DFT results

At the PBEsol, quasi-harmonic to first order, at constant pressure level, Ta2CAs in P63/mmc shows a Cp at 300 K (PBEsol) of 85.2 J/(mol K).

According to PBEsol, quasi-harmonic to first order, at constant pressure, with the electrons' part, if any, Mo2CuAl5 in P-4m2 has a Cp at 300 K (PBEsol) of 177.6 J/(mol K).

According to PBEsol, quasi-harmonic to first order, at constant pressure, with the electrons' part, if any, Mn8Be3B6 in Cmmm has a Cp at 300 K (PBEsol) of 313 J/(mol K).

According to PBEsol, quasi-harmonic to first order, at constant pressure, Y2ZrO5 in P21/m has a Cp at 300 K (PBEsol) of 160.8 J/(mol K).

According to PBEsol, quasi-harmonic to first order, at constant pressure, with the electrons' part, if any, IrGe in Pnma has a Cp at 300 K (PBEsol) of 48.6 J/(mol K).

According to PBEsol, quasi-harmonic to first order, at constant pressure, with the electrons' part, if any, Ho3ScAs4 in Pm-3m has a Cp at 300 K (PBEsol) of 193.6 J/(mol K).

Experimentally, NbB2 (P6/mmm) has a heat capacity of 48 J/(mol K) (hexagonal). According to PBEsol, quasi-harmonic to first order, at constant pressure, AlB2-type NbB2 in P6/mmm has a Cp at 300 K (PBEsol) of 50.1 J/(mol K).

At the PBEsol, quasi-harmonic to first order, at constant pressure, with the electrons' part, if any level, Rh3Pb3Sn4 in Im-3m shows a Cp at 300 K (PBEsol) of 252 J/(mol K).

Measurements on SrS (Fm-3m) find a heat capacity of 11.64 cal/(mol K) (293 K). At the PBEsol, quasi-harmonic to first order, at constant pressure level, NaCl-type SrS shows a Cp at 300 K (PBEsol) of 48.2 J/(mol K).

At the PBEsol, quasi-harmonic to first order, at constant pressure, with the electrons' part, if any level, MgPd6PbB in F-43m shows a Cp at 300 K (PBEsol) of 213.3 J/(mol K).

According to PBEsol, quasi-harmonic to first order, at constant pressure, with the electrons' part, if any, AcB2C2 in I4/mcm has a Cp at 300 K (PBEsol) of 74.0 J/(mol K).

At the PBEsol, quasi-harmonic to first order, at constant pressure, with the electrons' part, if any level, NdRu2B2 in Fddd shows a Cp at 300 K (PBEsol) of 103.5 J/(mol K).

At the PBEsol, quasi-harmonic to first order, at constant pressure, with the electrons' part, if any level, Zr5NiBi3 in P63/mcm shows a Cp at 300 K (PBEsol) of 225.0 J/(mol K).

According to PBEsol, quasi-harmonic to first order, at constant pressure, with the electrons' part, if any, AgZnAl in Ama2 has a Cp at 300 K (PBEsol) of 74.7 J/(mol K).

According to PBEsol, quasi-harmonic to first order, at constant pressure, with the electrons' part, if any, PrInSn2 in P4/mmm has a Cp at 300 K (PBEsol) of 102.0 J/(mol K).

At the PBEsol, quasi-harmonic to first order, at constant pressure, with the electrons' part, if any level, ErCd2Ga2 in I4/mmm shows a Cp at 300 K (PBEsol) of 125.0 J/(mol K).

According to PBEsol, quasi-harmonic to first order, at constant pressure, with the electrons' part, if any, TlPb2Bi in P4/mmm has a Cp at 300 K (PBEsol) of 107.2 J/(mol K).

At the PBEsol, quasi-harmonic to first order, at constant pressure, with the electrons' part, if any level, Ho2TcIn in Fm-3m shows a Cp at 300 K (PBEsol) of 100.4 J/(mol K).

At the PBEsol, quasi-harmonic to first order, at constant pressure, with the electrons' part, if any level, Al4NbCN4 in P3m1 shows a Cp at 300 K (PBEsol) of 163 J/(mol K).

According to PBEsol, quasi-harmonic to first order, at constant pressure, with the electrons' part, if any, Zr3C2 in R-3c has a Cp at 300 K (PBEsol) of 104.0 J/(mol K).

At the PBEsol, quasi-harmonic to first order, at constant pressure, with the electrons' part, if any level, Ca4Ir7As6 in Im-3m shows a Cp at 300 K (PBEsol) of 411 J/(mol K).

When Zr2BS (P63/mmc) is measured, the heat capacity is 87.88 J/(mol K) (polycrystal, 99.03% dense, 295 K). According to PBEsol, quasi-harmonic to first order, at constant pressure, Zr2BS MAX phase has a Cp at 300 K (PBEsol) of 85.2 J/(mol K).

According to PBEsol, quasi-harmonic to first order, at constant pressure, with the electrons' part, if any, NaCl-type ZrB has a Cp at 300 K (PBEsol) of 41.6 J/(mol K).

At the PBEsol, quasi-harmonic to first order, at constant pressure level, Rb2Lu3AuO6 in R-3m shows a Cp at 300 K (PBEsol) of 262 J/(mol K).

At the PBEsol, quasi-harmonic to first order, at constant pressure, with the electrons' part, if any level, Sc3P2 in Pnma shows a Cp at 300 K (PBEsol) of 115.5 J/(mol K).

At the PBEsol, quasi-harmonic to first order, at constant pressure, with the electrons' part, if any level, filled skutterudite YRu4P12 shows a Cp at 300 K (PBEsol) of 364 J/(mol K).

At the PBEsol, quasi-harmonic to first order, at constant pressure level, Ag6CdZn in Fm-3m shows a Cp at 300 K (PBEsol) of 205.6 J/(mol K).

At the PBEsol, quasi-harmonic to first order, at constant pressure, with the electrons' part, if any level, Mg2TiIr5B2 in P4/mbm shows a Cp at 300 K (PBEsol) of 221 J/(mol K).

According to PBEsol, quasi-harmonic to first order, at constant pressure, with the electrons' part, if any, Zr3Nb2Si3N in P63/mcm has a Cp at 300 K (PBEsol) of 198.9 J/(mol K).

At the PBEsol, quasi-harmonic to first order, at constant pressure, with the electrons' part, if any level, RhIrO4 in P21/c shows a Cp at 300 K (PBEsol) of 106.8 J/(mol K).

According to PBEsol, quasi-harmonic to first order, at constant pressure, with the electrons' part, if any, Ag3Tl7 in P63mc has a Cp at 300 K (PBEsol) of 269 J/(mol K).

At the PBEsol, quasi-harmonic to first order, at constant pressure, with the electrons' part, if any level, Cu2P in Fm-3m shows a Cp at 300 K (PBEsol) of 72.0 J/(mol K).